Compound; Space group; System; Theory; Surface ionization energy [eV]; lab value
Ba2Cu2O3; C2/m; (111) surface, ending in O over Cu, from the bulk band edges; HSE06; 4.66; -
(100)-oriented Na2TlPO4 surface; No. 121; 14.1 Å thin film; r²SCAN+D3(BJ); 5.95; -
(111)-oriented BaLa2Cr2TiO9 surface; No. 65; terminated by O (out of BaTiO), with half a plane of O, LaCr (out of LaCrO) and 2 O beneath, from the bulk band edges; HSE06; 6.10; -
(110)-oriented Ag2In2TeSe3 surface; No. 5; Te-terminated, with In beneath, from the bulk band edges; r²SCAN+rVV10; 5.38; -
(100)-oriented ZnNiP4O12 surface; No. 15; terminated by O (out of PO), with half a plane of Ni, O, P (out of PO) and O beneath, from the bulk band edges; HSE06; 9.74; -
(112)-oriented Ba3Hf2O7 surface; No. 139; terminated by Ba (out of BaO), with O (out of BaO) and 2 O beneath, from the bulk band edges; r2SCAN; 4.26; -
In4GaN5; Imm2; (100) surface, 5.2 Å film; LDA; 5.35; -
SrFe3(PO4)3; Imma; (110) surface, ending in half a plane of Fe over O, from the bulk band edges; r²SCAN+U; 5.55; -
(111)-oriented FeSi-type OsSi surface; -; Si-terminated, with 3 Os beneath, from the bulk band edges; HSE06; 5.44; -
(001)-oriented Zn2SnGeAs4 surface; No. 82; terminated by half a plane of As, with ZnSn beneath, from the bulk band edges; HSE06; 5.22; -
(100)-oriented cubic SrTiO3 surface; -; SrO-terminated, with TiO2 beneath, from the bulk band edges; HSE06; 4.34; SrTiO3 (cubic perovskite, Pm-3m): surface ionisation energy = 7.5 eV ((001) face, photoelectron spectroscopy)
Pb3SSe2; P-3m1; (11-20) surface, 4.3 Å film; optB86b-vdW; 4.88; -